SrPdPtBi₂ (P2₁/m, No. 11) was studied in r2SCAN+rVV10, where its perceptual lightness L* equals 74, its a* (CIELAB colour) equals 2, its CIE b* equals 9 and its C* value in CIELAB color space equals 9. Within r2SCAN, a B atom occupying a Si lattice site next to a P atom occupying a Si lattice site in 3C-SiC (F-43m, No. 216) is found to have a complex binding energy (B_Si⁻ + P_Si⁺ -> (B_Si–P_Si)⁰, positive means attraction) of 0.51 eV. Within HSE06, an Al atom occupying a Zn lattice site next to the H interstitial in InGaZnO₄ (P2/m, No. 10) (ordered alloy structure) (remark: shallow levels aren't counted) is found to have a q (only stable state) of 2 e. Within r2SCAN, Cu4Hf2Se5S (Pm) is found to have a threshold energy for strong absorption (10 per micrometer) of 1.890 eV, a reflectance (589 nm) of 37.80 %, a 589 nm refractive index of 3.997, an optical constant k at λ = 589 nm of 0.856, a 193 nm refractive index of 2.112 and an optical constant k at λ = 193 nm of 1.698. niobium(110)/cadmium fluoride (110), coincidence cell 2 was studied in r2SCAN+rVV10 (remark: this method failed a lab check: work of separation), where its ideal work of separation equals 2.39 J m-2. Within r2SCAN, Zn3BeSe4 (I-42m) is found to have a rate of change of the band gap with pressure of 70.6 meV/GPa, a calculated dE_g/d ln V of -4.85 eV, a calculated V(∂Eg^dir/∂V) of -4.85 eV and a bulk modulus B of 68.7 GPa. Within r2SCAN, rock-salt BaO (Fm-3m) (remark: without LO-TO splitting) is found to have a highest phonon wavenumber at q = 0 (without LO–TO splitting) of 103 1/cm. Experiment gives it a highest zone-centre phonon of 146 cm⁻¹ (infrared TO mode). Within r2SCAN, RhTaO₄ (Cmmm, No. 65) is found to have a spectral reflectance R(λ) at 450 nm of 27 %, a spectral reflectance R(λ) at 550 nm of 25 %, a spectral reflectance R(λ) at 633 nm of 24 % and a spectral reflectance R(λ) at 650 nm of 25 %. Y₆Pd₅Sn (Cmmm, No. 65) was studied in r2SCAN, where its number of 5p electrons per tin atom in filled states equals 3.1 and its normalized first moment of the occupied Sn 5p projected density of states about EF equals -2.49 eV. Within r2SCAN, Ca3TcO6 (R-3) is found to have a number of 4d electrons per technetium atom in filled states of 4.3, a centre of gravity of the occupied Tc 4d states with respect to the top of the valence band of -5.55 eV, a number of 2p electrons per oxygen atom in filled states of 5.1 and a centre of gravity of the occupied O 2p states with respect to the top of the valence band of -3.38 eV. Within r2SCAN+rVV10, CaSb₄Te₇ (P-3m1, No. 164) (absolute temperature 300 K) is found to have a median heat-carrier speed in the least thermally conductive direction of 1.1 km s⁻¹ and a median lifetime of heat-carrying phonons along the direction of lowest thermal conductivity of 46 ps. Na₂HgSiS₄ (I-42m, No. 121) was studied in HISS, where its calculated bandgap energy equals 2.88 eV. K₆AlTe₄Cl (P6₃mc, No. 186) was studied in r2SCAN+rVV10, where its average QTAIM charge of K equals 0.80 e, its average QTAIM charge of Al equals 1.99 e, its average QTAIM charge of Te equals -1.48 e and its average QTAIM charge of Cl equals -0.87 e. Within r2SCAN, Cu2WO4 (P-1) is found to have an average self-force constant of Cu of 142 N/m, an average self-force constant of W of 726 N/m and an average self-force constant of O of 264 N/m. Sr₂Pd₄AgBi₃ (P-4m2, No. 115) was studied in r2SCAN+rVV10, where its perceptual lightness L* equals 75, its a* (CIELAB colour) equals 1, its CIE b* equals 9 and its C* value in CIELAB color space equals 9. Within HSE06, Li₃VO₄·8H₂O (P1, No. 1) is found to have an electronic dielectric constant of 2.31, an index of refraction (n) of 1.52, a double refraction of 0.017, a below-gap reflectance of 0.043 and a clamped-ion polarisability of 19.8 Å³ per formula unit. HgSnSe (Cmme, No. 67) was studied in r2SCAN+rVV10, where its interband part of Im ε(ω) at a photon energy of 0.5 eV equals 21, its interband part of Im ε(ω) at a photon energy of 0.75 eV equals 13, its interband part of Im ε(ω) at a photon energy of 1 eV equals 11, its interband part of Im ε(ω) at a photon energy of 1.25 eV equals 13, its interband part of Im ε(ω) at a photon energy of 1.5 eV equals 17 and its interband part of Im ε(ω) at a photon energy of 2 eV equals 32. Fr₂AgNiF₆ (I4/mmm, No. 139) was studied in HSE06, where its calculated minimum direct band gap equals 1.89 eV and its calculated band gap with SOC equals 1.76 eV. Within r2SCAN, Rb₄Hf₅O₁₂ (P-3m1, No. 164) is found to have a net spin moment of 0.00 Bohr magnetons per atom. La2ZnGa (P4/mmm) was studied in r2SCAN, where its perceptual lightness L* equals 82, its a* (CIELAB colour) equals -3, its CIE b* equals -2 and its C* value in CIELAB color space equals 3. Within PET-OMat-S (machine-learned potential), MgAs2 (Pna21) is found to have an enthalpy of formation of -0.28 eV atom⁻¹. Within r2SCAN, YMg₁₁Pt (C2/m, No. 12) is found to have a ħω_p (intraband, unscreened) of 4.63 eV, a lowest principal unscreened plasma frequency of 4.49 eV, an energy of the lowest plasmon mode of 11.21 eV, a LSPR quality factor −ε′/ε″ (λ = 633 nm) of 0.82, a solar absorptivity of the opaque material of 26 % and a light transmittance τv of a 10 nm layer of 22 %. KAcCr₂O₈ (P-3m1, No. 164) was studied in r2SCAN, where its number of 3p electrons per potassium atom in filled states equals 6.0, its centre of gravity of the occupied K 3p states with respect to the top of the valence band equals -10.85 eV, its number of 3d electrons per chromium atom in filled states equals 3.9, its centre of gravity of the occupied Cr 3d states with respect to the top of the valence band equals -3.31 eV, its number of 6d electrons per actinium atom in filled states equals 0.9 and its centre of gravity of the occupied Ac 6d states with respect to the top of the valence band equals -2.48 eV. Within r2SCAN, Cr₆GaAl (Pm-3, No. 200) is found to have a ħω_p of 1.90 eV, an rms band velocity at the Fermi level of 2.31 ×10⁵ m/s and a resistivity–mean free path product (ρλ) of 32.8 ×10⁻¹⁶ Ω m².